{"formula": "orthorhombic Bi2S3", "sg": "Pccn", "case": "+1.6% biaxial strain in the (001) plane", "xc": "MACE-MPA-0 (machine-learned potential)", "volume [Å³/atom]": 30.5, "measured": "unstrained Bi2S3 (Pnma): volume 25.35 Å³/atom (diffraction)"}
{"formula": "amorphous Hf59Y23Zr11Si7 oxynitride with 14% N", "xc": "r2SCAN with HSE06's shift", "remark": "a learned potential made the glass", "computed Tauc gap [eV]": 4.14, "refractive index at 633 nm": 2.139}
{"formula": "orthorhombic HfCoSi2", "sg": "Immm", "xc": "r2SCAN", "mean interband ε2 from 800 to 2500 nm": 33}
{"formula": "rhombohedral Mg3ZnO4", "sg": "R-3m", "case": "holes", "xc": "r2SCAN+SOC", "highest power factor over relaxation time (300 K) [×10¹⁰ W/(m K² s)]": 13, "highest power factor over relaxation time (600 K) [×10¹⁰ W/(m K² s)]": 30, "highest power factor over relaxation time (900 K) [×10¹⁰ W/(m K² s)]": 45}
{"formula": "triclinic C42H18F8O4", "sg": "P-1", "xc": "r2SCAN+rVV10", "formation energy [eV/atom]": -0.26}
{"formula": "Ba2Pd2Bi3", "sg": "Cmcm", "xc": "r2SCAN+rVV10", "formation energy [eV/atom]": -0.72}
{"formula": "monoclinic Ir2CoNi", "sg": "C2/m", "case": "+1.5% uniaxial strain along [100]", "xc": "N12", "net magnetic moment [μB/atom]": 0.53}
{"formula": "Si0.53Al0.47O0.706N0.706 glass", "xc": "r2SCAN+rVV10", "remark": "a learned potential made the glass", "harmonic heat capacity (100 K) [J/(g K)]": 0.201, "harmonic heat capacity (150 K) [J/(g K)]": 0.363, "harmonic heat capacity (200 K) [J/(g K)]": 0.508, "harmonic heat capacity (250 K) [J/(g K)]": 0.632, "harmonic heat capacity (300 K) [J/(g K)]": 0.735, "harmonic heat capacity (400 K) [J/(g K)]": 0.885}
{"formula": "hexagonal BaPd2Cu3", "sg": "P6/mmm", "case": "on the lattice of BaNi2Cu3", "xc": "PBEsol", "resistivity times mean free path, ρλ (along c) [10⁻¹⁶ Ω m²]": 16.59}
{"formula": "tetragonal Ra3In2O5F2", "sg": "I4/mmm", "xc": "HSE06", "computed least direct gap [eV]": 3.75, "computed band gap with spin-orbit coupling [eV]": 2.85, "computed least direct gap with spin-orbit coupling [eV]": 3.63}
{"formula": "K-phase YSiO2N", "sg": "C2/c", "case": "Al replacing Si (AlSi), site 8f at 0.2 0.21 0.12, in the growth that favours it most", "xc": "r2SCAN with HSE06 band edges", "remark": "further charges may be stable; By its imaginary polar vibration the perfect crystal would distort at 0 K, and these numbers are for the undistorted form", "formation energy with Fermi level in mid gap [eV]": 1.24}
{"formula": "ScZrS", "sg": "P4/nmm", "xc": "r2SCAN", "mean interband ε2 from 800 to 2500 nm": 27}
{"formula": "Cu2ZnSiSSe3", "sg": "Cm", "case": "(010) surface, 3.8 Å film", "xc": "LDA", "surface electron affinity [eV]": 3.72}
{"formula": "SrNi4Sn2", "sg": "I4/mcm", "xc": "RPBE", "remark": "+2.15 eV on another face", "adsorption energy of C by RPBE [eV]": 2.53}
{"formula": "tetragonal LaPt5P", "sg": "P4/mmm", "xc": "optB88-vdW", "density of states within about 0.2 eV of the Fermi level [states/eV per atom]": 0.380}
{"formula": "cubic Fr2NaInF6", "sg": "Fm-3m", "xc": "r2SCAN", "mean electron effective mass [m_e]": 0.47}
{"formula": "trigonal CaHfRuO6", "sg": "P-31c", "xc": "HSE06", "computed band gap [eV]": 0.43}
{"formula": "tetragonal In2Se2S", "sg": "I41md", "xc": "r2SCAN and r2SCAN+rVV10", "largest Pockels coefficient [pm/V]": 2.53, "largest n3r [pm/V]": 26.5, "largest n3r over the permittivity along the field [pm/V]": 3.74}
{"formula": "cubic BaPdZn3", "sg": "Pm-3m", "xc": "r2SCAN", "mean Bader charge (Ba) [e]": 1.22, "mean Bader charge (Pd) [e]": -1.06, "mean Bader charge (Zn) [e]": -0.06}
{"formula": "triclinic Zn7Ge(SH)8Cl8 (110) surface", "sg": "P1", "xc": "r2SCAN", "surface energy [J/m2]": 0.17}
{"formula": "Sc2MoGe2", "sg": "P4/mbm", "xc": "r2SCAN", "volume [Å³/atom]": 18.0}
{"formula": "tetragonal Ba4Zn3Bi8", "sg": "P-4m2", "xc": "r2SCAN+rVV10", "states at the Fermi level per eV per atom of its element (Ba 5d)": 0.41, "states at the Fermi level per eV per atom of its element (Zn 3d)": 0.009, "states at the Fermi level per eV per atom of its element (Bi 6s)": 0.016, "states at the Fermi level per eV per atom of its element (Bi 6p)": 0.58}
{"formula": "orthorhombic CuZnF4", "sg": "Cmmm", "xc": "r2SCAN+U", "field gradient Vzz (Cu) [×10²¹ V/m²]": 29.2, "field gradient's asymmetry (Cu)": 0.19, "quadrupole coupling size (Cu) [MHz]": 155, "highest NQR line (Cu) [MHz]": 78.1, "field gradient Vzz (Zn) [×10²¹ V/m²]": -4.77, "field gradient's asymmetry (Zn)": 0.70}
{"formula": "monoclinic GaTe", "sg": "C2/m", "xc": "r2SCAN+rVV10 shifted to the HSE06 gap", "computed onset above band gap [eV]": 0.52, "onset of direct absorption at 10 per μm [eV]": 2.74, "direct absorption at 589 nm [per μm]": 5.4, "efficiency of an ideal solar cell 0.5 μm thick by direct absorption [%]": 17.6}